Simulation summary

formula; space group; case; method; result; experimental value
Cu10Sn3; P63/m, hexagonal; -; r2SCAN; "G-modulus 49.4 GPa; E 131 GPa; Poisson ratio (ν) 0.33; density 9.13 g/cc; bulk modulus 129 GPa; A^U 0.13"; Cu10Sn3 (ζ-bronze, P63): density = 8.95 g/cm³ (directly measured density)
AgCrTiS4; P2/m; -; r2SCAN; average electron effective mass 0.63 m₀; -
NH4VO2(SO4)·3H2O; P21, monoclinic; -; HSE06; theoretical bandgap 4.68 eV; -
V3Al2C; P4132, cubic; -; r2SCAN with the coupling to phonons; γ (r2SCAN, with SOC correction if any) 10.52 mJ/(mol K²); -
Sc2AuN; Cmcm, orthorhombic; -; r2SCAN; "wavelength at the reflectance minimum 620 nm; reflectance at the local minimum of the reflection spectrum 37 %"; -
ScCu6Si2; P4/mmm, tetragonal; -; r2SCAN; "CIELAB lightness L* 75; colour parameter a* 12; b* 0.00; CIELAB chroma C* 12"; -
double perovskite La2NiTiO6 (010); -; 5.5 Å film; HSE06; VBM depth below vacuum 5.83 eV; -
As2Te2S; P-1; -; r2SCAN+rVV10 and r2SCAN; "electron–LO-phonon coupling constant α_e 0.234; polaronic binding energy of a conduction electron 4.6 meV; e⁻ polaron eff. mass 0.29 m₀; dimensionless Fröhlich hole–phonon coupling constant 0.369; hole-polaron binding energy E_b 7.4 meV; effective mass of the hole polaron 0.88 m₀"; -
uranium digermanide; Cmmm, orthorhombic; +4.5% biaxial strain in the (100) plane; LDA; "average DOS within approximately ±0.2 eV of the Fermi level 1.931 states/eV per atom; spin polarization near E_F 62.96 %; maximum atom-resolved spin moment 1.451 μ_B; energy relative to the unstrained structure 35.20 meV atom⁻¹; average in-plane stress (σ_xx + σ_yy)/2 (tensile > 0) 6.036 GPa"; unstrained UGe2 (orthorhombic, Cmmm): ordered moment = 1.4 μB (for U, quoted from earlier experiment)
Sr5PtC2S2; P3m1, trigonal; -; r2SCAN; atomic volume 29.0 A^3/atom; -
SrCdO2; Pnma, orthorhombic; -; r2SCAN; minimum optical phonon frequency ω_min at the Γ point (imaginary modes negative) 61.81 cm^-1; -
Mg3Pd7As4; C2/m; (100) surface; r2SCAN; surface energy σ 0.83 J/m²; -
CaGa2Al2; I4/mmm, tetragonal; -; r2SCAN; "resistivity at 300 K with current parallel to a 20 μΩ-cm; ρ_c(300 K) 50 μΩ-cm"; -
KPbRhO4; Imma, orthorhombic; -; r2SCAN; "hull distance 70 meV atom⁻¹; E_coh per atom 4.09 eV atom⁻¹; density 6.52 g/cc; spin-orbit-corrected formation energy per atom -1.132 eV atom⁻¹"; -
AgCu2Al; P4mm; neutral Al vacancy, 32-atom cell, from the pure elements; PET-MAD-S 1.6 (machine-learned potential); formation energy 1.26 eV; -
KPu2Cl7; Cmmm, orthorhombic; -; r2SCAN+rVV10; "electron effective mass for density of states calculations 11 m₀; effective DOS N_c (T = 300 K) 9.1e+20 cm⁻³; energy offset of the next same-spin conduction band 0.05 eV; hole mass 48 m₀; density of states effective mass of holes 18 m₀; effective density of states in the valence band at 300 K 1.9e+21 cm⁻³"; -
sodium potassium niobate; Pm, monoclinic; -; HSE06; "theoretical minimum direct band gap 3.75 eV; theoretical E_gap with SO coupling 3.35 eV"; -
Ru3Al2Ge; Cmmm, orthorhombic; -; r2SCAN; "CIELAB lightness L* 62; colour parameter a* -4; b* -14; CIELAB chroma C* 14"; -
DyCuAl; P-62m, hexagonal; -; r2SCAN; "temperature coefficient of resistivity at 300 K 0.36 % per K; electrical resistivity at 77 K 6.4 μΩ-cm; electrical resistivity ρ at 300 K of a 8 nm wire oriented along the most favourable of the three axes 36 μΩ-cm; current-weighted MFP at 300 K 4.7 nm; Drude lifetime τ_D at T = 300 K 9.1 fs; electronic thermal conductivity from the Wiedemann–Franz law at 300 K 20 W/m·K"; -
sodium hydrogen phosphoramidate; P63, hexagonal; chlorine at the oxygen position (ClO); HSE06; "trap level E_t − E_v (+/-) 4.63 eV; trap depth E_c − E_t (+/-) 2.43 eV"; -
Ta4N5; I4/m, tetragonal; at 300 K; r2SCAN; "100 × F_cubic/F_harmonic at classical thermal displacements 13; 4ph percentage of the scattering rate of heat-carrying modes 9; wave-like tunneling share of κ_L in percent 1"; -
MgBeS2; I-42d, tetragonal; -; HSE06; theoretical minimum direct band gap 4.15 eV; -
Cd2AsCl2; P21/c, monoclinic; missing arsenic atom (VAs), in the growth that favours it most; r2SCAN+rVV10 with HSE06 band edges; "energy of formation for net charge -1 with the electron chemical potential at the VBM 2.72 eV; energy of formation for net charge -2 with the electron chemical potential at the VBM 4.61 eV; energy of formation for net charge -3 with the electron chemical potential at the VBM 6.44 eV"; -
Sr6Si2NF; Fm-3m, cubic; holes; HSE06+SOC; "maximum PF/τ at 300 K 8.3 ×10¹⁰ W/(m K² s); maximum PF/τ at 600 K 21 ×10¹⁰ W/(m K² s); maximum PF/τ at 900 K 35 ×10¹⁰ W/(m K² s)"; -